Computed values

[optB86b-vdW] SrSiI (P3̄m1, #164): density = 4.24 g/cm³, energy above competing phases = 99 meV/atom, states at Fermi level = 0.26 per eV per atom
[r2SCAN+D3] rhombohedral graphite (carbon): calculated band gap = 0.00 eV [experiment: C (diamond, Fd-3m): band gap 5.6 eV (0 K)]
[DFT-PBE] hexagonal-diamond germanium, 1.5 GPa: volume = 23.4 Å³ per atom [experiment: Ge (Fd-3m) at ambient pressure: volume 22.63 Å³/atom (298 K, diffraction)]
[PET-OMAD-S (machine-learned potential)] Al₄Os₃Co (Im3̄m, #229): transverse speed of sound in a polycrystal = 3.087 km/s, elastic Debye temperature = 435.9 K
[DFT-HSE06] Zn₂SiTe₄ (I4̄2m, #121): calculated least direct gap = 2.30 eV
[DFT-r2SCAN] HfTl₂F₆ (P3̄m1, #164): volume = 17.2 Å³ per atom
[DFT-r2SCAN] BeTl₄O₂F₂ (C2, #5): volume = 19.9 Å³ per atom
[r2SCAN] sodium-doped SnSe with a dopant concentration of 10^16 cm⁻³, grown at 300 °C and anion share 1: log10 of the holes per cm³ = 19.36, log10 of the solubility per cm³ = 19.93, supersaturation = -0.538 eV
[DFT-r2SCAN] LiKSeO₃ (Cmc2₁, #36): formation energy = -1.59 eV per atom
[DFT (LDA)] MoTaS₂Se₂ (P6̄m2, #187), Nb substituting for Ta, 1 of 4 replaced (remark: doubtful: it includes the strain energy of another functional's geometry): substitution energy = -0.05 eV
[DFT-PBE] Ba5I8Cl2 (C2/m): density = 4.00 g/cm³, cohesive energy = 3.49 eV/atom
[DFT-r2SCAN] SnNa₆Sb (P3m1, #156): root-mean-square Fermi velocity = 3.38 10⁵ m/s, ratio of the middle to the lowest plasma frequency = 7.9
[DFT-PBE] Pb₂SbF₇ (C2/c, #15): density = 6.14 g/cm³, energy above competing phases = 4 meV/atom, cohesive energy = 4.02 eV/atom
[rev-vdW-DF2] IrHfSb (P6̄2m, #189): density = 14.09 g/cm³, energy above competing phases = 316 meV/atom, states at Fermi level = 0.19 per eV per atom
[DFT-HSE06] CsTaS3 (P63/mmc): net magnetic moment = 0.00 μB per atom
[Boltzmann equation in PET-MAD, on a structure that the potential relaxed and DFT didn't] HfSeS (P3m1, #156), temperature: 300: share of the lattice thermal conductivity that is tunnelling between modes at 300 K by the Boltzmann equation in a learned potential = 1 %, share of the heat-carrying phonons' scattering that is by four-phonon collisions at 300 K by the Boltzmann equation in a learned potential = 13 %, free path beyond which half of the heat is carried at 300 K by the Boltzmann equation in a learned potential = 61.6 nm